| formula | cell volume [Å³], experimental |
|---|---|
| Te2Br (Pnma, Z = 8, diffraction) | 767.5 |
| UB12 (UB12 type, Fm-3m, 52 atoms per cell) | 417.2 |
| PdTe (NiAs type, P63/mmc, Z = 2) | 84.02 |
| NaCoF4 (Pbcn, 24 atoms per cell, Guinier X-ray powder diffraction) | 295.8 |
| Tb2B2C3 (Cmmm, Z = 2, single crystal, single-crystal X-ray diffraction) | 171.5 |
| Tl2AgI3 (R-3, hexagonal axes, 54 atoms per cell, diffraction) | 1883 |
| K2NaBP2 (C2/m, Z = 4, diffraction) | 651.8 |
| CoPbSe2O6 (Pnma, 40 atoms per cell, 293 K, diffraction) | 556.7 |